Computed values

DFT-r2SCAN run on GaAl4N5 [I4/m], -1.5% uniaxial strain along [100] finished: hole mass (harmonic mean over directions) = 0.608 m_e, energy relative to the unstrained cell = 2.548 meV/atom, uniaxial stress, positive in tension = -6.391 GPa
r2SCAN+rVV10 run on RbCuF6 [R-3] (remark: doubtful) finished: hole mass (harmonic mean over directions) = 9.236 m_e
DFT-r2SCAN run on BaSiO3 [R-3m], +1.5% biaxial strain in the (0001) plane, other dimensions held finished: hole mass (harmonic mean over directions) = 1.862 m_e, mean in-plane stress, positive in tension = 5.205 GPa
rVV10 run on TaNbO2Br4I2 [Cm] finished: hole mass (harmonic mean over directions) = 1.441 m_e, highest zone-centre vibration of the computed cell = 424.7 cm⁻¹
r2SCAN-L run on BaAg₂TiSSe₃ [Cm] finished: hole mass (harmonic mean over directions) = 0.390 m_e
DFT-r2SCAN run on orthorhombic CsPbBr₃, under biaxial strain of -0.5% in the (010) plane finished: hole mass (harmonic mean over directions) = 1.536 m_e, energy relative to the unstrained cell = 0.200 meV/atom, mean in-plane stress, positive in tension = -0.122 GPa [experiment: unstrained CsPbBr3 (Pnma): hole mass 0.26 m_e (angle-resolved photoelectron spectroscopy)]
HISS run on CdCoC4N4Se4 [I-4] finished: hole mass (harmonic mean over directions) = 2.200 m_e, largest spin moment on one atom = 2.536 μB
DFT-r2SCAN run on Al₂AsSb [Fdd2] finished: hole mass (harmonic mean over directions) = 0.271 m_e